{"formula": "NbO2", "sg": "Immm", "observed": "NbO2 (I41/a): volume 11.59 Å³/atom (diffraction)", "xc": "the RPA on the volume (on r²SCAN's orbitals)", "volume in the random-phase approximation [Å^3/atom]": 13.20}